Computed values

| crystal | symmetry | case | theory | remark | result | expt. |
|---|---|---|---|---|---|---|
| YTlNi$_2$F$_8$ | I422 | - | PBE+U | - | largest local spin magnetic moment μ$_{spin}$ 1.840 μ_B | - |
| CuAu-I Ga$_{0.5}$Al$_{0.5}$As | - | -3.6% [001] uniaxial strain, lateral dimensions fixed | HSE06@PBE | - | calculated min. direct gap 1.829 eV | - |
| LiMg$_2$Tl$_5$ | R$\bar{3}$m | - | r2SCAN meta-GGA | - | cell volume per atom 25.6 Å³/atom | - |
| RbICl$_2$ | Pa$\bar{3}$ | - | r2SCAN+rVV10, averaged at 300 K | - | mean hole effective mass m$_h$* 3.98 m₀ | - |
| Li$_2$PdIn | F$\bar{4}$3m | - | DFT-LDA | - | net magnetic moment μ 0.00 Bohr magnetons per atom | - |
| BAsTe3 | R3c | - | HSE06 hybrid DFT | - | calculated band gap 1.37 eV | - |
| W$_2$BSi | P$\bar{6}$m2 | with the lattice vectors of W$_2$CSi | GGA-PBEsol | - | DOS within ~0.2 eV of E$_F$ 0.676 states/eV per atom; mean Fermi velocity ⟨v$_F$⟩ 3.656 10⁵ m/s; direction-averaged ω$_p$ 5.056 eV; bare in-plane plasma frequency ω$_p$,ab 4.457 eV; intraband plasma frequency ω$_p$ (E ∥ c) 6.080 eV; ρ$_{0λ}$ averaged over transport directions 8.491 10⁻¹⁶ Ω m² | - |
| NaCdVO$_4$ | Cmcm | - | r2SCAN meta-GGA | - | heat of formation -2.20 eV per atom | - |
| LiCuGa$_2$Te$_4$ | I$\bar{4}$ | - | DFT-LDA | doubtful | average electron effective mass 0.21 m₀ | - |
| CaTh$_2$Cu$_2$P$_4$ | R$\bar{3}$m | - | r2SCAN meta-GGA | - | heat of formation -1.21 eV per atom | - |
| Lu$_4$PbC$_2$Sb | P$\bar{6}$m2 | wavelength: 633, thickness: 10 | r2SCAN+rVV10, for the best-conducting or the mean polarisation | - | lowest plasmon energy for the most conductive or the average polarisation 15.65 eV; photon energy at which the interband ε$_2$ reaches 1 for the best-conducting or the mean polarization 0.40 eV | - |
| BaPdSe$_2$S$_4$ | P4$_2$/m | - | HSE06 hybrid DFT | - | calculated band gap 1.22 eV | - |
| B2O3 | C2 | - | a learned potential, on a structure that the potential relaxed and DFT didn't | - | equilibrium volume V$_0$ from ML force field relaxation only (no DFT relaxation) 11.71 Å³/atom; MLIP formation energy (MLIP-relaxed structure, no DFT relaxation) -2.641 eV per atom; ΔE$_{MLIP}$ vs. competing phases (MLIP-relaxed, not DFT-relaxed) 45 meV per atom | B2O3 (P3121): volume = 9.05 Å³/atom (diffraction); B2O3 (phase not stated): formation enthalpy = -302 kcal/mol (298 K, crystalline) |
| LiBH$_4$ | P4$_2$/mnm | - | the Bethe-Salpeter equation for an X-ray absorption spectrum (on r2SCAN's bands) | - | Bethe–Salpeter Li 1s photoabsorption cross section at the lowest-energy peak 12.1 Mb | - |
| LiScIr$_4$O$_8$ | F$\bar{4}$3m | - | MACE-MPA-0 (machine-learned potential) | - | cell volume per atom 11.8 Å³/atom | - |
| Co$_3$Ni | P6$_3$/mmc | double counting: fixed, kelvin: 1200 | PBEsol+DMFT at 1200 K with a fixed double counting, paramagnetic | - | energy gap from paramagnetic DMFT 0.0 eV; DMFT mass enhancement 2.0; γ$_{DMFT}$ per f.u. 76.6 mJ/(mol K²); largest PM-state long-lived site magnetic moment along one axis calculated with DMFT 1.0 μ_B; largest single-axis instantaneous local moment from dynamical mean-field theory 1.64 μ_B | - |
| CaMg$_2$Sb$_2$ | P$\bar{3}$m1 | - | HSE06 hybrid DFT | - | calculated band gap 1.31 eV | - |
| CaCdC$_2$O$_6$ | R$\bar{3}$ | - | PET-OMAD-S (machine-learned potential) | - | isotropic aggregate V$_S$ 2.918 km s⁻¹; Debye temperature from elastic constants 428.5 K | - |
| RuOsGe3 | Pbcn | - | r2SCAN+rVV10 | - | cell volume per atom 15.2 Å³/atom | - |
| Co3B | Pnma | - | PBEsol+DMFT at 600 K with a fixed double counting | - | spectral weight on magnetic ions normalised to the total at the poorer edge of the DMFT energy gap, assigned 0 if there is no gap or a broad band sets it 0.0 %; DMFT average long-lived local moment per Co atom 0.5 μ_B | - |
| ZrOs | Pm$\bar{3}$m | - | MACE-MPA-0 (machine-learned potential) | without LO-TO splitting | ω$_{max}$(Γ) 165 cm-1 | - |
| rock-salt CaO | - | - | GGA-PBE | without LO-TO splitting | ω$_{max}$(Γ) 258 cm-1 | highest zone-centre phonon = 311 cm⁻¹ |
| GaAs grown in a hydrogen ambient (10^−1 bar, 475 °C, anion share 0.5) with Mg at a doping level of 10^19.6 cm⁻³ and given a post-growth anneal at 475 °C | - | - | r2SCAN | - | log₁₀(p/cm⁻³) 19.60; acceptor level E$_A$ 0.0208 eV; log10 of the compensating charge density in e/cm³ 16.43; supersaturation expressed as a chemical potential difference 0.379 eV | - |
| NaZn$_2$InSe$_4$ | R$\bar{3}$m | - | r2SCAN meta-GGA | - | cell volume per atom 23.6 Å³/atom | - |